Re's first ionization energy is 7.83 eV. Os's first ionization energy is 8.44 eV. In the gas phase, Ir has a first ionization energy of 8.97 eV as a free atom. For Pt, the first ionization energy is 8.96 eV. Au's first ionization energy is 9.23 eV. In the gas phase, Hg has a first ionization energy of 10.44 eV as a free atom. For Tl, the first ionization energy is 6.11 eV. The first ionization energy of the Pb atom is 7.42 eV. Bi's first ionization energy is 7.29 eV. The first ionization energy of Po is 8.42 eV.